First-principles data

When CsKO (P4/nmm, tetragonal) is calculated with DFT (r2SCAN), the volume is 24.4 Å³ per atom. We ran DFT (PBE) on Cs2CrTe2 (Ibam, orthorhombic) and found that its volume is 44.9 Å³ per atom. We ran DFT (r2SCAN) on MnFeAs (Pnma, orthorhombic) and found that its volume is 14.3 Å³ per atom. In experiments on MnFeAs (P4/nmm), the volume is 14.00 Å³/atom (diffraction). When plattnerite (PbO2) is calculated with HSE06+D3, the volume is 13.6 Å³ per atom. As measured, it has a volume of 13.88 Å³/atom (diffraction).